Experimental results

## NH4Br (tetragonal, PH4I type, P4/nmm, Z = 2, 128 K)
Measured results
conventional cell volume: 131.3 Å³, or 10.94 Å³ per atom

## Er8CoGa3 (Pr8CoGa3 type, P63mc, Z = 2)
Measured results
conventional cell volume: 580.4 Å³, or 24.18 Å³ per atom

## Fe3S4 (Fd-3m, 56 atoms per cell, diffraction)
Measured results
conventional cell volume: 963.3 Å³, or 17.20 Å³ per atom

## PdAs2 (Pa-3, 12 atoms per cell, X-ray diffraction)
Measured results
conventional cell volume: 214.2 Å³, or 17.85 Å³ per atom

## Rb2PtCl6 (Fm-3m, Z = 4, diffraction)
Measured results
conventional cell volume: 965 Å³, or 26.81 Å³ per atom

## Zr (hexagonal, P63/mmc, 2 atoms per cell)
Measured results
conventional cell volume: 46.35 Å³, or 23.18 Å³ per atom

## SnTe (Fm-3m, 8 atoms per cell, 300 K)
Measured results
conventional cell volume: 251.6 Å³, or 31.45 Å³ per atom

## RuGe (FeSi type, P213, 8 atoms per cell, x-ray diffraction)
Measured results
conventional cell volume: 113.8 Å³, or 14.23 Å³ per atom

## Ba3Sc2O5Cu2Se2 (layered 32522 type, I4/mmm, Z = 2, powder XRD)
Measured results
conventional cell volume: 484.5 Å³, or 17.30 Å³ per atom

## Ba2Cu3Br2O4 (I4/mmm, 22 atoms per cell, diffraction)
Measured results
conventional cell volume: 446.8 Å³, or 20.31 Å³ per atom

## CsTiAsO5 (Pna21, 64 atoms per cell, 183 K, diffraction)
Measured results
conventional cell volume: 987.2 Å³, or 15.42 Å³ per atom

## Cr2GaN (P63/mmc, 8 atoms per cell)
Measured results
conventional cell volume: 90.59 Å³, or 11.32 Å³ per atom